Calculated properties

| formula | symmetry | case | functional | remark | result | experimental value |
|---|---|---|---|---|---|---|
| C30H18 | P21/c, no. 14 | at 6 GPa | r2SCAN+D3(BJ) | - | atomic volume 7 Å³ per atom | C30H18 (P21/c) at ambient pressure: volume = 9.30 Å³/atom (100 K, diffraction) |
| Li6CrI8 | I4/mmm | - | r2SCAN+U+rVV10 | - | Curie point 19 K; molecular-field ordering temperature 24 K; paramagnetic Curie–Weiss temperature 24 K; magnon bandwidth 6.8 meV | - |
| BaAg2SnGe | I4mm, no. 107 | - | r2SCAN | - | EFG tensor eigenvalue Vzz for Ba 2.57 ×10²¹ V/m²; asymmetry parameter of the electric field gradient at Ba 0.00; Ba quadrupolar coupling magnitude 14.7 MHz; highest-frequency Ba NQR line 7.35 MHz; EFG tensor eigenvalue Vzz for Ag 1.89 ×10²¹ V/m²; asymmetry parameter of the electric field gradient at Ag 0.60 | - |
| CoNi2Rh | Ama2, no. 40 | - | r2SCAN | - | cobalt 3d density of states at the Fermi energy per eV per cobalt atom 0.78; nickel 3d density of states at the Fermi energy per eV per nickel atom 0.98; rhodium 4d density of states at the Fermi energy per eV per rhodium atom 0.65 | - |
| perovskite RbPdF3 | - | - | r2SCAN | - | average on-site force constant of Rb 32 N/m; average on-site force constant of Pd 254 N/m; average on-site force constant of F 79 N/m | - |
| Au5As | Amm2, no. 38 | - | r2SCAN | - | imaginary part of the dielectric constant due to interband transitions at 3 eV 11; imaginary part of the dielectric constant due to interband transitions at 5 eV 5.9 | - |
| NaGaTe2 | I4/mcm, no. 140 | at 300 K | r2SCAN+rVV10 | - | lattice thermal conductivity along the a axis within a single 100 nm grain 0.50 W/(m K); b-axis κph within one 100 nm crystallite 0.50 W/(m K); c-axis lattice thermal conductivity of a single 100 nm grain 1.8 W/(m K) | - |
| CaMgSi2O6 | C2/c, no. 15 | Al substituting for Si | r2SCAN with HSE06 band edges | - | (0/1+) thermodynamic transition level below the conduction band edge 6.37 eV; (1−/0) thermodynamic transition level above the valence band edge 1.68 eV; (1−/0) thermodynamic transition level below the conduction band edge 4.82 eV | - |
| Hf4SnGeN2 | P-6m2, no. 187 | - | r2SCAN | - | EFG tensor eigenvalue Vzz for Sn -23.1 ×10²¹ V/m²; asymmetry parameter of the electric field gradient at Sn 0.00; EFG tensor eigenvalue Vzz for Ge -15.3 ×10²¹ V/m²; asymmetry parameter of the electric field gradient at Ge 0.00; Ge quadrupolar coupling magnitude 72.5 MHz; highest-frequency Ge NQR line 12.1 MHz | - |
| ZnSnAsP | Cc, no. 9 | holes | HSE06+SOC | - | thermopower at 300 K for a doping level of 1e+18 cm⁻³ 404 μV/K; thermopower at 300 K for a doping level of 1e+19 cm⁻³ 227 μV/K; thermopower at 300 K for a doping level of 1e+20 cm⁻³ 108 μV/K; thermopower at 300 K for a doping level of 1e+21 cm⁻³ 40 μV/K | - |
| La7RhCl12 | R-3, no. 148 | - | r2SCAN+rVV10 | - | atomic volume 34 Å³ per atom | - |
| crystalline Mo3AlN4 deposited on amorphous HfO2, interfacial oxygen 7 nm⁻² | - | - | r2SCAN with HSE06 band edges | a learned potential made the glass; doubtful | Schottky barrier Φp 4.049 eV | - |